{"formula": "CrO6SbSr2", "sg": "No. 87", "xc": "HSE06", "maximum absolute local magnetic moment on Cr (atomic-sphere integration) [μ_B]": 2.45, "measured": "CrO6SbSr2 (P-1): ordered moment = 2.368 μB (for Cr, 2 K, neutron powder diffraction)"}
{"formula": "CTiV2", "sg": "No. 63", "xc": "r²SCAN", "total magnetic moment per atom [μB/atom]": 0.00}
{"formula": "GaO4Sc3", "sg": "No. 146", "xc": "r²SCAN", "ρ_calc [g/cc]": 4.35, "E_hull (compound itself excluded from the hull) [meV/atom]": 90, "cohesive energy [eV atom⁻¹]": 6.50, "electronic density of states at the Fermi level N(E_F) [per eV per atom]": 0.09}
{"formula": "amorphous Zr2Al2O7", "case": "Ge on Al's site", "xc": "HSE06", "remark": "this method failed its lab check; a learned potential made the glass", "standard deviation of the (+1/0) trap level above E_V among sites [eV]": 0.23, "standard deviation of the (0/-1) trap level above E_V among sites [eV]": 0.33, "standard deviation of the (+1/-1) trap level above E_V among sites [eV]": 0.25}
{"formula": "amorphous Sc0.6Sn0.4O1.7 on GaAs", "xc": "r²SCAN", "remark": "a learned potential made the glass; this method failed its lab check", "gate dielectric density [g/cc]": 4.615, "insulator's high-frequency relative permittivity ε_∞": 3.820}
{"formula": "CCaO3-IIIb", "xc": "r²SCAN", "maximum phonon frequency [1/cm]": 1631, "highest Γ-point LO phonon wavenumber [1/cm]": 1631, "phonon band centre [1/cm]": 545, "Debye temperature from the mean phonon frequency [K]": 1045, "width of the largest phonon bandgap [1/cm]": 276, "ZPE [meV/atom]": 101.3, "measured": "CCaO3 (calcite, R-3c): Debye temperature = 494.5 K (single crystal, 298 K, from elastic constants, Hill average from single-crystal elastic constants, ultrasonic pulse)"}
{"formula": "Al10Ru2Y", "sg": "No. 63", "xc": "r²SCAN", "incompressibility [GPa]": 124}
{"formula": "F6K2MoTl", "sg": "No. 14", "xc": "HSE06", "maximum absolute local magnetic moment on Mo (atomic-sphere integration) [μ_B]": 1.75}